First-principles data

crystal  symmetry  system  functional  remark  result  observed
BaPaTaO₆  P-31c  -  DFT-HSE06  -  calculated band gap 5.3 eV  -
FeRh₅Zn₂  I4/mmm  -  DFT-r2SCAN  -  plasma frequency 3.73 eV; rms Fermi velocity 3.58 ×10⁵ m/s; resistivity times mean free path 14.1 ×10⁻¹⁶ Ω m²; lowest plasma frequency 2.33 eV; highest plasma frequency 4.26 eV; resistivity times mean free path along best axis 11.1 ×10⁻¹⁶ Ω m²  -
LaAgZn₂  R-3m  -  DFT-PBEsol  -  lowest optical phonon at the zone centre (negative if imaginary) 60.46 cm⁻¹  -
CuZn₂AlTe₄  I-42m  -  EV93  -  hole mass (harmonic mean over directions) 0.334 m_e  -
Zr3Sn2S8  C2/m  -  r2SCAN + SOC  -  valence spin splitting 0.00 meV; valence spin splitting coefficient α 0.00 eV Å; conduction spin splitting 0.00 meV; conduction spin splitting coefficient α 0.00 eV Å  -
BaLa2Co  P-3m1  (11-20) surface, 10.1 Å film  TASK  -  density of states within about 0.2 eV of the Fermi level 1.075 states/eV per atom  -
Fr₂MnTiS₄  Fddd  -  r2SCAN+rVV10  -  electron effective mass 2.80 electron masses  -
V2IrGa  Immm  -  DFT-r2SCAN  -  unscreened plasma energy of free electrons 3.39 eV; least unscreened plasma energy over polarisations 2.33 eV; lowest plasmon 20.49 eV; sunlight absorbed by an opaque piece 43 %; daylight through a 10 nm film 18 %; width of hyperbolic range 0.00 eV  -
cubic perovskite CsPbBr₃  -  -0.5% uniaxial deformation along [110]  DFT-r2SCAN  -  calculated smallest direct gap 2.040 eV  -
Ni₃IrGa₄  I4/mmm  -  DFT-r2SCAN  -  net spin moment (with spin-orbit coupling) 0.51 μB per formula unit  -
δ-Ni₂Si  -  (100) in-plane biaxial strain of -1.5%  DFT-HSE06  -  volume 11 Å³ per atom  unstrained Ni2Si (Pnma): volume 10.87 Å³/atom (diffraction)
RuIrZnSn  F-43m  -  DFT-r2SCAN  -  nearest neighbours (Ir–Zn) 2.69 Å; nearest neighbours (Ru–Sn) 2.69 Å; nearest neighbours (Ru–Zn) 2.69 Å  -
Sr3Ce2UAs6  C2/m  -  r2SCAN+rVV10  -  formation energy -1.5 eV per atom  -
GaS₂  P-1  (010) facet  r2SCAN+D4  -  surface ionization energy 5.3 eV  -
GeSi64  P-43m  -  DFT-r2SCAN  -  mean on site force constant (Ge) 71 N/m; mean on site force constant (Si) 208 N/m  -
CSe₂  P4₂/mnm  at a pressure of 4 GPa  HSE06+D3  -  lattice constant a 5.010 Å; lattice constant c 5.624 Å; density 3.998 g/cm³; mean distance to the nearest neighbour 1.678 Å; mean distance from the Se site to its first shell of neighbours 1.678 Å  -
Ga₃AlO₆  P-1  -  DFT-r2SCAN  -  volume 10 Å³ per atom  -
Ca₂Ga₃Al₂  C2/m  -  DFT-r2SCAN  -  nearest neighbours (Ga–Ga) 2.56 Å; nearest neighbours (Ga–Al) 2.63 Å; nearest neighbours (Ca–Ga) 3.06 Å  -
hexagonal La₂O₃  -  +2% uniaxial deformation along [11-20]  BLYP  doubtful  hole mass (harmonic mean over directions) 1.558 m_e  -
LiTiPt₂  Fm-3m  (331) facet  DFT-PBEsol  -  surface energy 1.6 J/m²  -
Co₂PdGe₂  P4/mbm  -  DFT-r2SCAN  -  electrons per atom (filled shells, Co 3d) 8.0; band centre from the Fermi level (filled shells, Co 3d) -1.72 eV; electrons per atom (filled shells, Pd 4d) 9.3; band centre from the Fermi level (filled shells, Pd 4d) -3.15 eV; electrons per atom (filled shells, Ge 4s) 1.4; band centre from the Fermi level (filled shells, Ge 4s) -9.76 eV  -
Lu₄SnN₂S  P-6m2  in the unit cell of Sc₄SnN₂S  DFT-PBEsol  -  density of states within about 0.2 eV of the Fermi level 0.244 states/eV per atom  -
Tl₃Pu₂SnTe₆  C2/m  -  r2SCAN+rVV10  -  states at the Fermi level per eV per atom of its element (Te 5s) 0.002; states at the Fermi level per eV per atom of its element (Te 5p) 0.082  -
Ta₂C(0001)/MnPd(110) interface  -  -  r2SCAN+rVV10  -  work of separation 4.52 J/m²; shortest distance across 2.68 Å; contact potential 0.84 eV  -
ScHfSn  P4/nmm  -  PET-OMat-S (machine-learned potential)  -  elastic constant C44 35.42 GPa; Poisson's ratio (Hill average) 0.312; longitudinal speed of sound in a polycrystal 3.877 km/s; transverse speed of sound in a polycrystal 2.026 km/s; elastic Debye temperature 235.8 K  -
UHfTe4  P2/m  -  DFT-HSE06  -  calculated band gap 0.8 eV  -
YThFeCo₃Al₂  Pmma  -  DFT-r2SCAN  -  density 7.20 g/cm³; energy above competing phases 95 meV/atom; cohesive energy 4.78 eV/atom; states at Fermi level 0.63 per eV per atom  -
Zr₅CuSn₃  P6₃/mcm  -  DFT-r2SCAN  -  bulk modulus 118 GPa  -
UFeIr₂  P4/mmm  (112) facet  DFT-r2SCAN  -  surface energy 2.1 J/m²  -
VCo₂Pt  P4/mmm  -  DFT-r2SCAN  metallic, and in good metals electrons carry most of the heat  bulk over shear modulus 1.47; longitudinal sound speed 5.53 km/s; transverse sound speed 3.30 km/s; mean sound speed 3.66 km/s; Debye temperature 470 K; minimum lattice thermal conductivity 1.3 W/(m K)  -
BaAlH5  Pna21  -  DFT-r2SCAN  -  mean longitudinal polar phonon 81 meV  -
BeMn₃Te₄  P-4m2  -  EV93  not the ground state  largest spin moment on one atom 4.378 μB  -